Crystal & Symmetry & Case & Functional & Aqueous decomposition free energy ΔG$_{pbx}$ at 1.23 V and pH 7 [eV atom⁻¹] & Dissolved plus gaseous atom fraction on an O- and H-free basis (pH = 7, E = 1.23 V) [%] & V(O-containing solid products)/V(parent) at pH 7, E = 1.23 V \\
\hline
R-Nb$_2$O$_5$ & C2/m & pH: 7 & a Pourbaix diagram (r²SCAN, with tabulated energies of ions and oxides) & 0.00 & 0.00 & 0.0 \\